| compound | symmetry | case | measured | theory | remark | result |
|---|---|---|---|---|---|---|
| YMg6Zr | P-6m2 | - | - | r²SCAN | - | reflectance at a wavelength of 450 nm 58 %; reflectance at a wavelength of 550 nm 59 %; reflectance at a wavelength of 633 nm 62 %; reflectance at a wavelength of 650 nm 62 % |
| HfTi2Pd4Sb4 | #121 | - | - | r²SCAN+SOC | - | spin-orbit split-off energy 0.11 eV; valence-band spin splitting Δ_v 0.00 meV; valence-band spin-splitting coefficient α 0.08 eV Å; spin-splitting energy ΔE (CB) 4 meV; spin-splitting strength α in the conduction band 0.07 eV Å |
| tetragonal PbTiO3 | P4mm | +2% biaxial strain in the (100) plane | unstrained PbTiO3 (P4mm): volume 12.67 Å³/atom (158 K, diffraction) | LDA | - | volume 12.3 Å^3/atom |
| Pt3CoGe4 | #6 | - | - | r²SCAN | - | volume 15.5 Å^3/atom |
| KAsSe2 | #9 | - | - | r²SCAN+rVV10 shifted to the HSE06 gap | - | refractive index in the long-wavelength limit 2.39; ε_∞ 5.71; index of refraction n for 589 nm light 2.65; optical birefringence (λ → ∞) 0.203; Δn(589 nm) 0.278; photon energy at which the direct absorption coefficient reaches 1 μm⁻¹ 2.42 eV |
| V4NiRu5 | #123 | - | - | r²SCAN | - | net spin moment 0.07 μ_B/atom |
| BaRuIrSi2 | #119 | - | - | r²SCAN | - | bulk modulus B_0 78 GPa |
| Mg2Zn4S3Se3 | Cm | neutral Zn vacancy (site 4 of 4), 24-atom cell, from the pure elements | - | SCAN+rVV10 | doubtful: it includes the strain energy of another functional's geometry | defect formation energy 3.85 eV |
| NaBS2O8 | #13 | T/K = 300 | - | r²SCAN | - | isochoric volumetric heat capacity 1.94 MJ/(m³ K) |
| TbNiSb2 | #129 | - | - | r²SCAN | - | volume-normalized absorption cross section of a small nanosphere in water (400–700 nm) 18 μm²/μm³; volume-normalized absorption cross section of a small nanosphere in water (700–1350 nm) 6.1 μm²/μm³ |
| CaHfSb2 | R-3m | - | - | r²SCAN+rVV10 | - | interband imaginary permittivity ε″ at 3 eV 9.7; interband imaginary permittivity ε″ at 5 eV 9.9 |
| Ba2MgP2 | #36 | hole-type charge carriers | - | r²SCAN+SOC | - | maximum S²σ/τ at 300 K for abs(S) ≥ 100 μV/K 4.1 ×10¹⁰ W/(m K² s) |
| Ba3CoMn2O9 | #12 | - | - | r²SCAN+U and PBEsol+U | - | highest polar longitudinal optical phonon frequency 726 1/cm |
| InNbTeO5(TeO3) | #29 | - | - | r²SCAN | - | ferroelectric switching barrier (upper bound) 135 meV per atom; polar well depth ΔE per atom (upper bound) 67.4 meV per atom; upper limit on the intrinsic ferroelectric switching field E_sw 74.5 MV/cm; energy difference ΔE (non-polar reference minus polar structure) 101 meV per atom |
| Al3GaO4 | #1 | +2.4% strain along [001], no Poisson relaxation | - | r²SCAN+D3(BJ) | - | calculated smallest direct gap 2.944 eV |
| BaSrCa2In2 | #164 | - | - | r²SCAN | - | volume-normalized absorption cross section of a small nanosphere in water (400–700 nm) 30 μm²/μm³; volume-normalized absorption cross section of a small nanosphere in water (700–1350 nm) 7.4 μm²/μm³ |
| Hg2GeO4 | #70 | - | - | r²SCAN+SOC | The undoped crystal's own electrons and holes change the coefficient by 10 μV/K or more up to 10¹⁸ per cm³ at 900 K, and the second set's often at heavier doping and lower temperature too. Those values hang on the gap, and on giving electrons and holes the same relaxation time. r2SCAN usually makes a gap too narrow. HSE06 gives these bands a gap of 2.47 eV | n_i(900 K) 1.8e+16 cm^-3 |
| RbFeCl3·2H2O | #54 | - | - | r²SCAN+U | - | asymptotic Curie temperature -40 K |
| F_i at the GeO2/Ge(001) heterointerface | - | 1.55×10¹⁴ atoms/cm² | - | r²SCAN | a nearly equal site gives another shift; a lone dopant may differ; an idealized interface; this method failed its lab check | segregation energy from bulk Ge -0.94 eV |
| PdTe | #131 | double counting: fixed, bands: pbesol, kelvin: 600 | - | PBEsol+DMFT at 600 K with a fixed double counting | - | magnetic-ion PDOS normalized to the total DOS at the poorer DMFT gap edge (0 when the gap is absent or determined by a wide band) 0.00 % |
| AcInS2 | #11 | - | - | MN15-L | doubtful | average electron effective mass 0.60 m₀ |
| KSc(SO4)2 | #164 | - | KSc(SO4)2 (phase not stated): refractive index 1.528 (single crystal, at 589 nm, in the basal plane, crystals regarded as uniaxial positive) | r²SCAN | has imaginary modes | ε_∞ 2.54; refractive index n 1.59; birefringence Δn 0.043; reflectance R (hν < E_g) 0.052; optical polarizability 14.5 Å³ per formula unit; highest polar longitudinal optical phonon frequency 1308 1/cm |
| BaNiO3 | #186 | +2% biaxial strain parallel to (0001) | - | HSE06+BSE | - | energy of the first bright exciton 2.689 eV |
| interface between Y(0001) and SrF2(111) | - | - | - | r²SCAN+rVV10 | - | interlayer distance at the interface 2.37 Å |
| BaMn(AsO4)2 | #12 | - | - | r²SCAN+U | - | net spin moment 0.00 μ_B/atom |
| C3H3BrN2S3 | #11 | - | - | r²SCAN+D3(BJ)+SOC | - | volume 16.3 Å^3/atom |
| SrAl2Se2S2 | #66 | - | - | r²SCAN+rVV10 and r²SCAN | - | electron polaron coupling constant α 1.96; E_b (electron polaron) 63 meV; hole polaron coupling constant (Froehlich alpha) 2.05; hole polaron binding energy 67 meV; polaronic hole mass 1.3 m₀; effective longitudinal optical phonon frequency 31 meV |
| Ba2InTiS5 | #36 | T/K = 300 | - | r²SCAN+rVV10 | - | median free path of the heat carriers 32 nm; median group speed of heat-conducting phonon modes 2.3 km/s; median heat-carrier lifetime 10 ps |
| PrNiSb2 | #129 | - | - | r²SCAN | has imaginary modes | frequency of the most unstable phonon mode -36 1/cm; highest phonon frequency ω_max 207 1/cm |
| Cd2Ge2As3P | #5 | (100) surface, half a layer of As termination above CdGe | - | r²SCAN+rVV10 | - | outward displacement of the outermost As atoms relative to the slab centre 0.15 Å |
| Hg3Zn2Te5 | R-3m | - | - | SG4 | doubtful: the k-mesh, or the interpolation on it, may be too coarse | density of states within about 0.2 eV of the Fermi energy 0.527 states/eV per atom |
| KYBeTe3 | Cmcm | - | - | r²SCAN+rVV10 | - | occupied Te 5p band center relative to the valence band maximum -2.05 eV |